First-principles data

When AgAlSe2 [P-4m2] (-1.5% biaxial strain in the (001) plane) is calculated with PET-OMAD-S (machine-learned potential), the average κ_L at 300 K is 1.505 W/m·K, the lattice thermal conductivity perpendicular to the c axis at 300 K is 1.737 W/m·K, the κ_ph ∥ c at 300 K is 1.040 W/m·K and the directionally averaged lattice thermal conductivity at 300 K without isotope scattering is 1.512 W/m·K. We ran r2SCAN+SOC on titanium vanadium carbide (TiVC) [No. 122] and found that its electronic density of states near the Fermi level (within about 0.4 eV) is 0.520 states/eV per atom. When LiCl (Fm-3m) is measured, the transverse speed of sound is 3.06 km/s (at 298 K) and the Debye temperature is 422 K (calorimetric, low-temperature limit). When LiCl (rock salt, Fm-3m) is measured, the longitudinal speed of sound is 5.256 km/s (295 K, Hill average of single-crystal constants, ultrasonic pulse). We ran r2SCAN on lithium chloride (LiCl) [No. 186] and found that its ratio of bulk to shear moduli (K/G) is 2.85, its longitudinal acoustic velocity is 4.73 km/s, its v_t is 2.32 km/s, its mean sound speed is 2.60 km/s, its Debye temperature θ_D is 283 K and its minimum phonon thermal conductivity is 0.70 W/m·K. We ran HSE06 on the neutral V_{Te} defect in indium aluminum telluride (In2AlTe4) [No. 121] (28-site supercell, all Δμ = 0 relative to the elemental phases) (remark: doubtful: it includes the strain energy of another functional's geometry) and found that its E_form is 0.87 eV. When Tl2YGaBr6 [R3] is calculated with r2SCAN+rVV10, the basal-plane hole effective mass is 0.84 m_0 and the m_h* along c is 3.6 m_0. When magnesium nickel oxide (MgNi2O4) [No. 88] (FM) is calculated with LDA+U, the largest single-site spin moment (m_max) is 1.024 Bohr magnetons. We ran r2SCAN on Ca2Cu2Al [C2/c] and found that its minimum Cu–Al interatomic distance is 2.54 angstrom and its minimum Ca–Cu interatomic distance is 3.03 angstrom. We ran G₀W₀@r2SCAN (with r2SCAN's spin-orbit coupling added) on MgHg3Se4 [P-43m] and found that its theoretical spin-orbit-corrected G0W0 minimum direct gap is 0.59 eV and its theoretical E_g,dir − E_g (G0W0+SOC) is 0.00 eV. We ran r2SCAN on the (110) face of Ag2GaBS4 [No. 82] and found that its E_surf is 0.70 J/m2. When zinc dichromate (ZnCr2O7) [No. 4] is calculated with r2SCAN, the powder SHG coefficient is 1.41 pm/V, the max. d_SHG (all polarizations parallel) is 3.08 pm/V and the Miller's ratio is 0.112 pm/V. We ran r2SCAN on Zr2IrNiGe4 [Pm] (+3% uniaxial strain along [001]) and found that its distance from Ni to its farthest first-shell neighbor is 2.460 angstrom and its mean transverse strain ε_trans is -1.187 %. We ran PBEsol on Fe7Al2 [P-3m1] (at 9 GPa) (remark: without LO-TO splitting) and found that its highest Γ-point phonon frequency is 397 cm-1. We ran HSE06 with spin–orbit coupling on electrons in In7AlSb8 [F-43m] and found that its maximum S²σ/τ at 300 K is 0.62 ×10¹⁰ W/(m K² s), its maximum S²σ/τ at 600 K is 7.1 ×10¹⁰ W/(m K² s) and its maximum S²σ/τ at 900 K is 23 ×10¹⁰ W/(m K² s). When ilmenite cadmium metastannate is calculated with HSE06+D3, the magnetic moment per atom is 0.00 μB/atom. We ran r2SCAN+D3(BJ) on the neutral Cu_{i} defect in calcium magnesium fluoride (CaMgF4) [No. 15] (24-site supercell, all Δμ = 0 relative to the elemental phases) (remark: doubtful: it includes the strain energy of another functional's geometry) and found that its E_form is 5.19 eV. When CsCl-type GdCd [No. 221] is calculated with r2SCAN, the volume dependence of the magnetic moment, ∂ln m/∂ln V is 0.01 and the bulk modulus under hydrostatic loading is 57.0 GPa.